Computed values

AuSn deposited on CdTe(001) was studied in r²SCAN, where its γ_int equals 0.59 J m-2.
In experiments on Cu12Sb4S13 (I-43m), the formation enthalpy is -929.8 kJ/mol, or -0.3323 eV/atom (powder, 298 K, EMF with a Cu+ solid electrolyte). tetrahedrite Cu₁₂Sb₄S₁₃ was studied in vdW-DF-cx, where its enthalpy of formation equals -0.25 eV atom⁻¹.